Computed values

With r²SCAN, we obtain for ZrPd6In5 (Immm) a states at the Fermi level per eV per atom of its element (Zr 4d) of 0.83, a states at the Fermi level per eV per atom of its element (Pd 4d) of 0.18, a states at the Fermi level per eV per atom of its element (In 5s) of 0.085 and a states at the Fermi level per eV per atom of its element (In 5p) of 0.27.
With r2SCAN + SOC, we obtain for electron transport in SrSi(AsO4)2 (C2/m) a Seebeck coefficient at 600 K (doping 1e+18 per cm³) of -489 μV/K, a Seebeck coefficient at 600 K (doping 1e+19 per cm³) of -294 μV/K and a Seebeck coefficient at 600 K (doping 1e+20 per cm³) of -121 μV/K.
With r²SCAN, we obtain for InGaAlSb3 (Cc) a lowest optical phonon at the zone centre (negative if imaginary) of 41.91 cm⁻¹.
With r2SCAN+rVV10, we obtain for glassy Ge33Te47Se20 (at.%) (remark: a learned potential made the glass) an electronic dielectric constant of 12.0 and a static dielectric constant of 18.0.
Calculations on LaScPt2Zn (I-4m2) with r²SCAN yield a plasma frequency of 3.73 eV, a rms Fermi velocity of 3.75 ×10⁵ m/s, a resistivity times mean free path of 14.6 ×10⁻¹⁶ Ω m², a lowest plasma frequency of 3.46 eV, a highest plasma frequency of 3.86 eV and a resistivity times mean free path along best axis of 13.3 ×10⁻¹⁶ Ω m².
Calculations on the (110) facet of Heusler ZrCo2Al (6.4 Å film) with HSE06 yield a computed band gap of 0.0 eV.
Calculations on Sc4As3S (Cmmm) (+2% biaxial strain in the (001) plane, other dimensions held) with PBEsol yield a lowest optical phonon at the zone centre (negative if imaginary) of 109.3 cm⁻¹.
Calculations on PtLiZn (I4mm) with HISS yield a computed band gap of 0.0 eV.
Calculations on SrSmCuTe3 (Cmcm) with r2SCAN+rVV10 yield a band centre from the valence band top (filled shells, Te 5p) of -2.59 eV.
Calculations on the (101) facet of FeNiRh4Al2 (P4/mmm) (terminated by 2 Rh, with 2 Al beneath) with r²SCAN yield a work function of 4.4 eV.
Calculations on La6Pt3Te (P21/m) with r²SCAN yield a states at the Fermi level of 0.93 per eV per atom.
With r2SCAN+rVV10, we obtain for C22H20Br2N4O6S2 (P-1) an energy above hull of 344 meV/atom, a cohesive energy of 4.82 eV/atom and a density of 1.86 g/cm³.
Calculations on Lu5CSe4 (I4/m) with PBEsol yield a bulk modulus of 92 GPa.
Calculations on electron transport in Dy2B4C (Immm) with r2SCAN + SOC (remark: The undoped crystal's own electrons and holes change the coefficient by 10 μV/K or more up to 10²¹ per cm³ at 300 K, up to 10²¹ at 600 K and up to 10²¹ at 900 K, and the second set's often at heavier doping and lower temperature too. Those values hang on the overlap, and on giving electrons and holes the same relaxation time. r2SCAN can close a real gap) yield a Seebeck coefficient at 600 K (doping 1e+18 per cm³) of -7 μV/K, a Seebeck coefficient at 600 K (doping 1e+19 per cm³) of -7 μV/K, a Seebeck coefficient at 600 K (doping 1e+20 per cm³) of -7 μV/K and a Seebeck coefficient at 600 K (doping 1e+21 per cm³) of -5 μV/K.
Calculations on ThCr2Si2-type BaPd2As2 (I4/mmm) with optB88-vdW yield a longitudinal speed of sound of 3.87 km/s, a transverse speed of sound of 2.06 km/s and a Debye temperature of 244 K. In the lab, BaPd2As2 (ThCr2Si2-type tetragonal, I4/mmm) shows a Debye temperature of 144 K (single crystal, calorimetric, specific heat).
Calculations on Cu2SiSe3 (Cmc21) with r²SCAN yield an electron density of states mass of 0.16 m_e, an effective density of conduction states at 300 K of 1.6e+18 per cm³, a distance to the next conduction band of 0.58 eV, a hole mass of 0.78 m_e, a hole density of states mass of 1.2 m_e and an effective density of valence states at 300 K of 3.4e+19 per cm³.
With r²SCAN, we obtain for La3Rh2Zn2Si4 (Immm) a wavelength (dip in reflectance) of 670 nm and a reflectance (dip in reflectance) of 47 %.
Calculations on delafossite CuGaO2 (R-3m) (at 5 GPa) with PBEsol+U yield a mean electronic relative permittivity of 5.202, a long-wavelength refractive index (mean over directions) of 2.281 and a birefringence (extraordinary less ordinary index) of -0.166.
With r2SCAN+U and HSE06, we obtain for MnB2S4O16 (P21/c) a strongest infrared line of 873 cm-1, a strongest infrared line's intensity of 3721 km/mol, a total infrared intensity of 17948 km/mol and a highest polar longitudinal frequency of 1412 cm-1.
With r2SCAN+rVV10 with HSE06 band edges, we obtain for SrTiO3(100) covered by Sr2Ta2O7(010), coincidence cell 2 a valence offset (film less substrate) of -0.869 eV and a conduction offset (film less substrate) of 0.153 eV.
Calculations on amorphous Ta67Ba33 oxide with r2SCAN+rVV10 (remark: a learned potential made the glass) yield a Cahill-Pohl minimum thermal conductivity at 300 K of 0.61 W/(m K), a Cahill-Pohl minimum thermal conductivity at high temperature of 0.64 W/(m K), a longitudinal speed of sound of 3.61 km/s and a transverse speed of sound of 1.85 km/s.
Calculations on Sc9Sn3N2 (P-3m1) with r²SCAN yield a field gradient Vzz (N) of -0.03 ×10²¹ V/m².
With LDA, we obtain for BaSr2Ca3O6 (C2) a computed smallest direct gap of 2.598 eV.
Calculations on BaSr3Zr4O12 (Pm) with r²SCAN yield an elastic constant (C44) of 89.6 GPa, an elastic constant (C55) of 84.6 GPa, an elastic constant (C66) of 86.4 GPa, an elastic constant (C15) of -0.4 GPa, an elastic constant (C25) of -4.1 GPa and an elastic constant (C35) of -5.1 GPa.
With r2SCAN+rVV10, we obtain for the Nb5Si3(100)/In2O3(100) interface a shortest distance across of 1.99 Å.
Calculations on ZrPd9Cu2 (P4/mmm) with r²SCAN yield a reflectance (450 nm) of 57 %, a reflectance (550 nm) of 59 %, a reflectance (633 nm) of 59 % and a reflectance (650 nm) of 61 %.
Calculations on Y2Zn5Si (Cmcm) with r²SCAN yield a mean Bader charge (Y) of 1.67 e, a mean Bader charge (Zn) of -0.42 e and a mean Bader charge (Si) of -1.23 e.
With r²SCAN, we obtain for Hf2Ti4Al3C3 (C2/c) a bulk modulus of 141 GPa.
With r²SCAN, we obtain for CaMg2Ga (Cmcm) a unscreened plasma energy of free electrons of 4.24 eV, a least unscreened plasma energy over polarisations of 3.98 eV, a lowest plasmon of 11.50 eV, a plasmonic quality −ε1/ε2 at 633 nm of 0.49, a sunlight absorbed by an opaque piece of 35 % and a daylight through a 10 nm film of 19 %.
With r²SCAN, we obtain for Y2RePt3Si4 (P-4m2) (+3% biaxial strain in the (001) plane) a lattice constant a of 4.295 Å, a lattice constant c of 9.557 Å, a density of 10.00 g/cm³, a mean distance to the nearest neighbour of 2.581 Å, a shortest distance from Re to its first shell of neighbours of 2.464 Å and a longest distance from Re to its first shell of neighbours of 2.464 Å.
With r2SCAN+U, we obtain for Co2O(PO4) (C2/c) a bulk modulus of 155 GPa.
Calculations on P6/mmm TaB2(10-11) on Pnnm NiSb2(010) with r2SCAN+rVV10 yield a work of separation of 1.32 J/m², a shortest distance across of 2.29 Å and a contact potential of -0.167 eV.